First-principles data

With DFT (PBEsol), we obtain for δ-AuSn (space group #194) a volume of 23 Å³/atom. Experiment gives it a volume of 22.35 Å³/atom (diffraction).
With DFT (PBE), we obtain for LiMnSnS4 (space group Imma) a volume of 20 Å³/atom.
Calculations on C7Hf9Pb3 (space group #156) (non-spin-polarized) with r2SCAN+rVV10 yield a volume of 16 Å³/atom.
With PET-OMAD-S (machine-learned potential), we obtain for antifluorite Li2S (under 1.5 GPa pressure) a volume of 15 Å³/atom. In the lab, Li2S (Fm-3m) at ambient pressure shows a volume of 15.62 Å³/atom (diffraction).
With r2SCAN+rVV10, we obtain for BiCdISe2 (space group #12) a volume of 29 Å³/atom. In experiments on it, the volume is 29.18 Å³/atom (293 K, diffraction).
Calculations on CsCuS2 (space group #71) with DFT (r2SCAN) yield a volume of 28 Å³/atom.
With PET-OMat-S (machine-learned potential), we obtain for CSTi2 MAX phase (-1% biaxial strain parallel to (0001)) a volume of 12 Å³/atom. When unstrained CSTi2 (P63/mmc) is measured, the volume is 12.49 Å³/atom (diffraction).
Calculations on GaB2N2P (space group P3m1) with DFT (LDA) yield a volume of 10 Å³/atom.
Calculations on NiSi4Ti3 (space group #6) (+1% biaxial strain parallel to (001)) with DFT (PBE) yield a volume of 14 Å³/atom.
With r2SCAN+U, we obtain for CrFe2O6Ru (space group #146) a volume of 10 Å³/atom.
Calculations on Bi2Te3-type In2Te3 with r2SCAN+rVV10 yield a volume of 31 Å³/atom. In experiments on In2Te3 (F-43m), the volume is 35.18 Å³/atom (diffraction).
With r2SCAN+U, we obtain for Ca2MnO4 (space group #139) a volume of 12 Å³/atom.
Calculations on GeSb2Te4 (space group #160) with r2SCAN+rVV10 yield a volume of 31 Å³/atom.
Calculations on PtPd2Ni (space group R3m) with EAM (force field) yield a volume of 14 Å³/atom.
With DFT (PBEsol), we obtain for ordered Sc0.5Al0.5N (space group #129) (+2.4% biaxial strain parallel to (001)) a volume of 10 Å³/atom.
With DFT (PBE), we obtain for CsBi2F7 (space group C2/c) a volume of 20 Å³/atom.
With r2SCAN+rVV10, we obtain for BeK4P2 (space group #166) a volume of 32 Å³/atom. Measurements on it find a volume of 32.36 Å³/atom (diffraction).
With DFT (PBEsol), we obtain for α-NaFeO2-type BiKS2 a volume of 27 Å³/atom. Experiment gives it a volume of 27.18 Å³/atom (293 K, diffraction).
Calculations on CaO with DFT (r2SCAN) yield a volume of 14 Å³/atom. Measurements on CaO (Fm-3m) find a volume of 13.92 Å³/atom (300 K, diffraction).
With PET-OMAD-S (machine-learned potential), we obtain for β-SrBr2 (space group Fm-3m) a volume of 32 Å³/atom. In experiments on SrBr2 (P4/n), the volume is 32.08 Å³/atom (diffraction).
Calculations on beta-MnNaO2 with r2SCAN+U yield a volume of 11 Å³/atom. Experimentally, MnNaO2 (Pmmn) has a volume of 10.84 Å³/atom (diffraction).
Calculations on Ir with PW91 yield a volume of 14 Å³/atom. Experimentally, it has a volume of 14.15 Å³/atom (diffraction).
With DFT (PBEsol), we obtain for In2LiMg2 (space group #63) a volume of 21 Å³/atom.
With DFT (PBEsol), we obtain for WSiAs (space group P4/nmm) a volume of 15 Å³/atom.